DFT results

crystal, symmetry, case, theory, remark, result, observed
Ni2Pt3, P-1, -, r²SCAN, -, total magnetic moment per atom 0.58 μ_B/atom, -
Cu₃NaS₂, "P-3m1, #164", -, HSE06, -, calculated E_gap 1.90 eV, -
Cs₂ZnRuC₆N₆, "Fm-3m, #225", -, r²SCAN, -, incompressibility 62 GPa, -
ordered CdTe₀.₅Se₀.₂₅S₀.₂₅, "I-42m, #121", "S monovacancy, at the allowed chemical potentials that minimize its formation energy", r2SCAN+rVV10 with HSE06 band edges, further charges may be stable, formation energy in the +2 charge state with the Fermi level at the valence band maximum -0.32 eV; formation energy in the +1 charge state with the Fermi level at the valence band maximum 0.93 eV; formation energy in the 0 charge state with the Fermi level at the valence band maximum 1.30 eV, -
Zr₄CN, "Cmmm, #65", (010) in-plane biaxial strain of -1%, PET-OMAD-S (machine-learned potential), -, atomic volume 15.9 Å3/atom, -
PbZnTe2, P-4m2, -, HSE06, -, lowest optical-branch frequency at the BZ center (negative for an imaginary mode) -26.25 cm^-1, -
HoN, "Fm-3m, #225", -, HSE06, -, intrinsic Seebeck coefficient at 600 K with DOS scattering -575 μV/K; intrinsic Seebeck coefficient at 900 K with DOS scattering -410 μV/K, -
In₆S₇, "P2₁/m, #11", -, PBE0, -, calculated E_gap 1.55 eV, band gap 0.75 eV (intrinsic dark conductivity)
SnSe₁₅O₃₂, "Cm, #8", -, HSE06+D3, -, calculated E_gap 4.30 eV, -
Sc₅AgTe₈, "F-43m, #216", at 300 kelvin, r2SCAN+rVV10, -, frequency at 50% cumulative lattice thermal conductivity 23 cm^-1; frequency at 90% cumulative lattice thermal conductivity 66 cm^-1, -
WLaCaLiO₆, "P2₁, #4", -, HSE06, -, calculated E_gap 4.89 eV, -
CdCoS2, P-4m2, -, r2SCAN+SOC, not the ground state, electron band mass 0.97 m_0, -
CoTi₂, "Cmcm, #63", -, r²SCAN, -, wavelength of the dip in R(λ) 600 nm; minimum reflectance of the dip 52 %, -
PtOsSc₂, "Fm-3m, #225", -, r²SCAN, -, reflectivity for light of wavelength 450 nm 39 %; reflectivity for light of wavelength 550 nm 46 %; reflectivity for light of wavelength 633 nm 61 %; reflectivity for light of wavelength 650 nm 64 %, -
HfZnLa₂O₆, "R-3, #148", -, r²SCAN, -, EFG tensor eigenvalue V_zz for La 16.9 ×10²¹ V/m²; asymmetry parameter of the electric field gradient at La 0.00; magnitude of the La quadrupole coupling constant 84.2 MHz; highest zero-field quadrupole resonance frequency of the La nuclei 18.0 MHz; EFG tensor eigenvalue V_zz for Zn 1.39 ×10²¹ V/m²; asymmetry parameter of the electric field gradient at Zn 0.00, -
Pd₄NiFe, "C2/m, #12", -, r²SCAN, -, EFG tensor eigenvalue V_zz for Fe 3.96 ×10²¹ V/m²; asymmetry parameter of the electric field gradient at Fe 0.14; EFG tensor eigenvalue V_zz for Ni -3.07 ×10²¹ V/m²; asymmetry parameter of the electric field gradient at Ni 0.59; magnitude of the Ni quadrupole coupling constant 12.0 MHz; highest zero-field quadrupole resonance frequency of the Ni nuclei 6.34 MHz, -
ordered ScBr₂I₀.₅Cl₀.₅, "Cm, #8", -, LDA, -, atomic volume 28.9 Å3/atom, -
Cd₃SeTe₂, "I-4m2, #119", -, GGA-PBEsol, without LO-TO splitting, top zone-centre optical mode 168 cm^-1, -
Pt₈Ni, "I4/mmm, #139", "(110) slab, 3 Pt termination above NiPt₂", r²SCAN, -, mean of the two principal surface stresses (tension positive) 2.9 N/m, -
ZnMgSc, "P6₃/mmc, #194", -, r²SCAN, "metallic, and in good metals electrons carry most of the heat", Pugh ratio (K/G) 1.73; speed of longitudinal sound waves 5.46 km s⁻¹; speed of sound (transverse waves) 3.12 km s⁻¹; v_m 3.47 km s⁻¹; Debye temperature 385 K; lower limit of lattice thermal conductivity 0.91 W m-1 K-1, -
AuFeF₆, "R-3, #148", (10-10) in-plane biaxial strain of -1.6%, GGA-PBEsol, -, lowest optical-branch frequency at the BZ center (negative for an imaginary mode) 76.78 cm^-1, -
SnCoF₄, "P-1, #2", -, r2SCAN+U, -, total magnetic moment per atom 0.00 μ_B/atom, -
Bi₂Pd₆P, "Fm-3m, #225", -, r²SCAN, -, bare plasma frequency ω_pl 4.34 eV; RMS Fermi velocity 6.97 ×10⁵ m/s; bulk resistivity × electron mean free path 19.3 ×10⁻¹⁶ Ω m², -
CdAs2, I4122, "temperature: 300, bands: hse06, carriers: holes, doping: 19", "AMSET without the carriers' screening of phonons (r2SCAN's bands fitted to HSE06's, with spin-orbit coupling)", -, "AMSET-calculated hole mobility μ_h at 300 K 86 cm² V⁻¹ s⁻¹; hole mobility μ_h at 300 K along the second-highest-mobility axis (AMSET) 58 cm² V⁻¹ s⁻¹; POP share of the total hole scattering rate at 300 K (pure crystal) 99 %; inverse hole lifetime due to polar phonons in the impurity-free crystal at 300 K 42.5 per ps; AMSET carrier mobility at a p-type doping level of 10¹⁹ cm⁻³ and T = 300 K 62 cm² V⁻¹ s⁻¹; hole conductivity σ_p from AMSET (10¹⁹ holes/cm³, 300 K) 99 S/cm", hole mobility 100 cm²/(V s) (300 K)
MnSr₂S₂F₂, "P-4m2, #115", -, HSE06, -, calculated minimum direct band gap 3.98 eV, -
Rb2MnFeC6N6, Fm-3m, on the lattice of Cs2MnFeC6N6, r²SCAN, "doubtful: a control may not isolate what it is meant to, or may not be quite as described", elastic tensor component C11 217.2 GPa; elastic tensor component C12 40.63 GPa; elastic tensor component C44 -13.49 GPa; largest local magnetic moment (spin contribution) 4.142 Bohr magnetons, -
"CaO(100) (Fm-3m) with a Li(100) (Im-3m) overlayer, fit 2", -, -, r2SCAN+rVV10, this method failed a lab check: work of separation, work of interfacial separation 0.794 J/m^2, -
MnMgAsO₆, "P-31c, #163", -, r2SCAN+U, -, total magnetic moment per atom 0.22 μ_B/atom, -
Sn₃Ir₂NiSc₃, "P-62m, #189", -, r²SCAN, -, stiffness coefficient c11 250 GPa; stiffness coefficient c12 97.7 GPa; stiffness coefficient c13 99.4 GPa; stiffness coefficient c33 159 GPa; stiffness coefficient c44 87.6 GPa, -
Pu₂CuTlSe₄, "Cmcm, #63", -, r2SCAN+rVV10, -, m_e* along a 3.7 m_0; electron mass parallel to the c-axis 13 m_0; electron m* (∥ b) 28 m_0, -
Ca2In4S5O3, Cm, -, GGA-PBEsol, -, incompressibility 76 GPa, -
NbZr₄C₅, "I4/mmm, #139", -, r²SCAN, -, Δa/a_0 in percent at a ΔV/V_0 of 1% 0.33; axial strain ε_c (%) at a volume strain of 1% 0.33, -